| crystal | symmetry | case | observed | method | remark | theoretical band gap [eV] |
|---|---|---|---|---|---|---|
| KCoRuCl<sub>6</sub> | C2 | - | - | HSE06 hybrid DFT | - | 2.10 |
| Tl3VSe4 | I-43m | - | - | r2SCAN+rVV10 | - | 1.76 |
| YNbO<sub>4</sub> | Cmc2<sub>1</sub> | - | YNbO4 (C2/c): optical gap = 4.4 eV (luminescence excitation spectrum) | HSE06 hybrid DFT | - | 4.54 |
| Ca<sub>3</sub>Pt<sub>2</sub>Bi<sub>3</sub> | Cmcm | - | - | r2SCAN meta-GGA | - | 0.00 |
| Ba<sub>4</sub>TaV<sub>3</sub>O<sub>12</sub> | Immm | - | - | r2SCAN meta-GGA | - | 0.17 |
| Ca<sub>5</sub>AgZn<sub>2</sub> | I4/mcm | - | - | r2SCAN meta-GGA | - | 0.00 |
| ordered Rb<sub>0.5</sub>Li<sub>0.5</sub>Br | Immm | at 3 gigapascals | - | r2SCAN+D3(BJ)-ATM | - | 5.10 |
| K<sub>3</sub>LaBi<sub>2</sub>O<sub>6</sub> | P-3m1 | - | - | r2SCAN meta-GGA | - | 3.48 |
| C<sub>16</sub>H<sub>11</sub>ClO<sub>2</sub> | P-1 | - | - | HSE06 hybrid DFT | - | 3.58 |
| NiInGe | F-43m | - | - | PBEsol+DMFT | - | 0.00 |
| Y<sub>5</sub>BiS<sub>4</sub> | C2/m | - | - | r2SCAN meta-GGA | - | 0.00 |
| Zr<sub>2</sub>N<sub>2</sub>Se | P-3m1 | - | - | HSE06 hybrid DFT | - | 1.13 |
| CaMnIrGe2 | I-4m2 | - | - | BEEF-vdW | - | 0.00 |
| HfTe | P-6m2 | - | - | GAM | doubtful: it relaxed to a cell whose proportions differ from the given one's by over 8% | 0.00 |
| C<sub>10</sub>H<sub>12</sub>N<sub>2</sub> | Cc | - | - | HSE06 hybrid DFT | - | 3.84 |
| MoCo<sub>2</sub>Ni | Fmmm | - | - | mBEEF | - | 0.00 |
| C<sub>10</sub>H<sub>10</sub>Br<sub>2</sub>N<sub>2</sub> | P-1 | at 1 gigapascals | - | r2SCAN+D3(BJ) | - | 1.38 |
| TaW<sub>2</sub>N<sub>3</sub> | Cm | - | - | HSE06 hybrid DFT | - | 0.00 |
| GdCrF6 | R-3 | - | - | r2SCAN+U | - | 4.10 |
| Co<sub>3</sub>Pd<sub>4</sub>Ni | Pmm2 | +1% uniaxial deformation along [010], cell otherwise fixed | - | GGA-PBEsol | - | 0.00 |
| HfNbPtS<sub>6</sub> | P3m1 | - | - | PBEsol+SOC | - | 0.00 |
| Mg<sub>2</sub>Hg<sub>2</sub>TeSe<sub>3</sub> | C2 | - | - | DD-r2SCANH with spin-orbit coupling | - | 1.80 |
| trigonal Cs<sub>3</sub>Bi<sub>2</sub>Br<sub>9</sub> | - | structure from r2SCAN with the rVV10 vdW correction | optical gap = 2.46 eV (layered vacancy-ordered perovskite, powder, UV-vis reflectance) | DD-RSH-CAM with spin-orbit coupling | - | 3.16 |
| Cs<sub>2</sub>NpBr<sub>6</sub> | Fm-3m | - | - | MS-PBEl | doubtful: the cells may be in different spin or electronic states, so their differences needn't come from the stated change | 0.00 |
| K6Hg2O | Fm-3m | - | - | HSE06 hybrid DFT | - | 0.00 |
| SnZn<sub>5</sub>Se<sub>2</sub>Te<sub>4</sub> | P3m1 | - | - | HSE06 hybrid DFT | - | 0.54 |
| HgPtCl6 | C2/m | +3% uniaxial strain along [001], other dimensions held | - | TASK | - | 1.74 |
| SbNSe | P21/c | - | - | PBEsol+D3 | doubtful: the cell isn't fully relaxed | 0.49 |
| RbNa<sub>2</sub>LaCl<sub>6</sub> | R3 | - | - | HSE06 hybrid DFT | - | 6.68 |
| Ag<sub>2</sub>S<sub>2</sub>O<sub>7</sub> | C2/c | - | - | G0W0 with spin-orbit coupling | - | 5.45 |
| CuCN2 | P63/mmc | - | - | PBEsol+SOC | - | 0.00 |
| TlAlSi<sub>3</sub>O<sub>8</sub> | P-1 | - | - | HSE06 hybrid DFT | - | 5.98 |